Y3NiIn3Sn2 (space group P-62m) was studied in r²SCAN, where its magnitude of the Ni spin magnetic moment with spin-orbit coupling equals 0.36 μB. BaAu2O4 (space group I41/a) was studied in r²SCAN, where its electron band mass equals 5.00 m_e. Within r2SCAN with HSE06 band edges, a substitutional La impurity at the Ba site (La(Ba)) in BaCu2GeS4 (space group P3121) is found to have a (+1/-1) thermodynamic transition level above the valence band edge of 2.00 eV and a (+1/-1) thermodynamic transition level below the conduction band edge of 0.39 eV. Na2VAs2 (space group Ibam) was studied in r2SCAN + SOC, where its V orbital moment for magnetization along the c axis equals -0.037 μB. Within r2SCAN + SOC, Fe2Ni2Ir (space group C2/m) is found to have a magnetocrystalline anisotropy coefficient of 10.1 MJ/m³, a magnetocrystalline energy of 0.95 meV per magnetic atom, an anisotropy field of 16 T, a magnetic hardness parameter κ of 2.23, a theoretical maximum energy product of 507 kJ/m³ and a net spin magnetization of 1.60 T. YbBO3 (space group R-3c) was studied in r²SCAN, where its Yb 5d orbital occupancy per atom equals 1.1, its Yb 5d-band center vs. VBM (occupied states) equals -3.61 eV, its Yb 4f orbital occupancy per atom equals 13, its Yb 4f-band center vs. VBM (occupied states) equals -1.44 eV, its B 2p orbital occupancy per atom equals 1.0 and its B 2p-band center vs. VBM (occupied states) equals -4.74 eV. Within r2SCAN+U, MnCrV4O12 (space group P1) is found to have an average phonon frequency of 391 cm-1, a Debye temperature ΘD based on the mean phonon frequency ⟨ω⟩ of 749 K, a max. phononic bandgap width of 51 cm-1, a zero-point energy of 72.6 meV per atom and a specific heat capacity at constant volume cV (T = 298 K) of 0.656 J/(g K). Within r2SCAN+U, Na2NiGaO4 (space group P2/m) is found to have a principal EFG component Vzz at the Ni site of -6.39 ×10²¹ V/m², an EFG asymmetry parameter η at the Ni site of 0.17, a size of the Ni NMR quadrupolar coupling CQ of 25.0 MHz, a highest nuclear quadrupole resonance frequency of nickel of 12.6 MHz, a principal EFG component Vzz at the Ga site of 7.53 ×10²¹ V/m² and an EFG asymmetry parameter η at the Ga site of 0.24. Within r²SCAN, PrCuS2 (space group P21/c) is found to have a mean atomic volume of 20.3 Å³/atom. Experimentally, it has a volume of 20.10 Å³/atom (diffraction). Within r²SCAN, ScMg2Cu (space group Cmcm) is found to have a principal EFG component Vzz at the Sc site of 2.62 ×10²¹ V/m², an EFG asymmetry parameter η at the Sc site of 0.76, a size of the Sc NMR quadrupolar coupling CQ of 13.9 MHz, a highest nuclear quadrupole resonance frequency of scandium of 2.80 MHz, a principal EFG component Vzz at the Mg site of -0.86 ×10²¹ V/m² and an EFG asymmetry parameter η at the Mg site of 0.29. Within r²SCAN, Zr2N (space group P-3m1) is found to have an electron count per formula unit in the interstitial region of 0.19. VMnAl (space group I4mm) was studied in r²SCAN, where its mean imaginary part of the interband dielectric function from 800 to 2500 nm equals 22. Hole carriers in L-Mg2NF was studied in HSE06 + SOC, where its (S²σ/τ)_max at room temperature equals 24 ×10¹⁰ W/(m K² s), its (S²σ/τ)_max at T = 600 K equals 45 ×10¹⁰ W/(m K² s) and its (S²σ/τ)_max at T = 900 K equals 56 ×10¹⁰ W/(m K² s). Within r²SCAN, YScN2 (space group R-3m) (at 600 K) is found to have a lattice thermal conductivity along the a axis of 7.0 W/(m·K), a b-axis lattice thermal conductivity of 7.0 W/(m·K) and a lattice thermal conductivity along the c axis of 6.9 W/(m·K). Within r²SCAN, Ca5Zr3F22 (space group P21212) (remark: signs depend on the cell's orientation) is found to have a piezoelectric strain tensor component d14 of -0.7 pC/N, a piezoelectric strain tensor component d25 of 3.6 pC/N and a piezoelectric strain tensor component d36 of 0.5 pC/N. KBa2ReO6 (space group Fm-3m) was studied in PBEsol (remark: without LO-TO splitting), where its ω_max(Γ) equals 851 cm-1.